Calculated properties

Crystal	Space group	Case	observed	Method	Remark	Energy of formation [eV per atom]
AgCu2Al	P-3m1	-	-	RPBE	-	-0.02
Ga2RhTc	Fm-3m	-	-	r2SCAN	-	-0.36
GeHf3O8	P2	-	-	r2SCAN	-	-3.25
C7Os2W9	R-3m	-	-	r2SCAN	-	-0.07
Ca2LaP2	P-3m1	-	-	r²SCAN+rVV10	-	-1.32
Cl2Co4Mn5S8	P-4m2	-	-	r²SCAN+rVV10	-	-0.91
ZnP2	P43212	-	ZnP2 (phase not stated): formation enthalpy = -101.7 kJ/mol (298 K, relative to white phosphorus)	r2SCAN	-	-0.15
BaMg2SnGe	I4mm	-	-	r2SCAN	-	-0.56
NaIn(CO3)2	Pbcn	-	-	HSE06	-	-1.61
CdMg3O4	Pm-3m	-	-	PBEsol	-	-2.26
Lu2O2IBr	Pmma	-	-	HSEsol	-	-2.99
BrKO4	I4_1/a	-	BrKO4 (Pnma): formation enthalpy = -287.9 kJ/mol (298 K)	r2SCAN	-	-0.41
BaN8Si4Sr3	Cm	-	-	revPBE+D3(BJ)	doubtful: it includes the strain energy of another functional's geometry	-1.33
AsB2Bi	P-4m2	-	-	SCAN	-	0.50
F3MnO3V	R3	-	-	PBEsol	-	-2.28
C2NbTa	P4/mmm	-	-	PBEsol	-	-0.66
AlInS4Si	P-42c	-	-	r2SCAN	-	-0.91
Al4PSb3	P-43m	-	-	r2SCAN	doubtful: it includes the strain energy of another functional's geometry	-0.35
Zr2InN	P63/mmc	-	-	PET-MAD-S 1.6 (machine-learned potential)	-	-1.24
AlCoCuNb	P4mm	-	-	PBE	-	-0.25
CdCuP2Sc	P3m1	-	-	r2SCAN	-	-0.72
Mn4FeCl10	Pnnm	-	-	r2SCAN	-	-1.50
orthorhombic BeN2Si	Pna2_1	-	-	r²SCAN+rVV10	-	-1.46
F6Mg2NaRb	Amm2	-	-	r2SCAN	-	-3.50
Br2Mg	P-3m1	-	formation enthalpy = -524.2 kJ/mol, or -1.811 eV/atom (powder, 298 K, solution calorimetry)	r²SCAN+rVV10	-	-1.71
KLi2Sb	Fm-3m	-	-	PET-OMAD-S (machine-learned potential)	-	-0.53
Al4As3Sb	P-43m	-	-	PBEsol	-	-0.33
BInPSb	P3m1	-	-	PBEsol	-	0.15
C2HfZr	P4/nmm	-	-	MACE-MPA-0 (machine-learned potential)	-	-0.95
AsBiF6	R3	-	-	vdW-DF-cx	-	-2.22
CoFO	Pca2_1	-	-	r²SCAN+rVV10	-	-1.69
AlBrInP	Pm	4/4 superlattice	-	revTPSS	doubtful: it includes the strain energy of another functional's geometry	-0.23